{"formula": "Ba13Sn8Si6As22", "sg": "I-42m, No. 121", "case": "samarium-for-tin substitution", "xc": "r2SCAN+rVV10 with HSE06 band edges", "remark": "4f levels left out", "(+1/0) level relative to the valence band maximum [eV]": 0.85, "(+1/0) level's depth below the conduction band minimum [eV]": 0.33, "(0/-1) level relative to the valence band maximum [eV]": 1.00, "(0/-1) level's depth below the conduction band minimum [eV]": 0.18}
{"formula": "GaSe1−xSx (x = 0.375)", "sg": "#194", "case": "random solid solution", "xc": "hybrid DFT (HSE06)", "computed Eg^SOC [eV]": 2.08, "computed Eg^dir [eV]": 2.20, "computed bowing constant of the band gap [eV]": -0.01}
{"formula": "Rh3PdZn4", "sg": "P4/mmm", "xc": "DFT (r2SCAN)", "optical reflectivity R at 450 nm [%]": 52, "optical reflectivity R at 550 nm [%]": 53, "optical reflectivity R at 633 nm [%]": 53, "optical reflectivity R at 650 nm [%]": 53}
{"formula": "Zn3Al2Se6", "sg": "#146", "case": "n-type carriers", "xc": "HSE06+SOC", "peak τ-scaled power factor σS²/τ at 900 K under the constraint abs(S) ≥ 100 μV K⁻¹ [×10¹⁰ W/(m K² s)]": 9.0}
{"formula": "Y2(SO4)3", "sg": "#167", "xc": "an estimate of Ce³⁺'s light (PBEsol ΔSCF and a learned potential's force constants, scaled to measurement)", "estimated Ce³⁺ 5d→4f emission energy [eV]": 3.93}
{"formula": "LaIrIn4Ga", "sg": "#123", "xc": "DFT (r2SCAN)", "hyperbolic bandwidth [eV]": 0.00, "average interband ε₂ between 800 and 2500 nm": 33}
{"formula": "Ir2ZrAl", "sg": "P4/mmm", "xc": "DFT (r2SCAN)", "Ir 5d partial density of states at the Fermi level per eV per Ir atom": 0.29, "Zr 4d partial density of states at the Fermi level per eV per Zr atom": 0.61, "Al 3p partial density of states at the Fermi level per eV per Al atom": 0.13}
{"formula": "Ba2Ta2TeO10", "sg": "#61", "xc": "DFT (r2SCAN)", "Te rms displacement from equilibrium along a, ⟨u_a²⟩^(1/2), at 298 K [Å]": 0.056, "rms vibrational amplitude of Te in the b direction at 298 K [Å]": 0.074, "r.m.s. amplitude of thermal vibration of Te along the c-axis at T = 298 K [Å]": 0.058, "O rms displacement from equilibrium along a, ⟨u_a²⟩^(1/2), at 298 K [Å]": 0.085, "rms vibrational amplitude of O in the b direction at 298 K [Å]": 0.093, "r.m.s. amplitude of thermal vibration of O along the c-axis at T = 298 K [Å]": 0.091}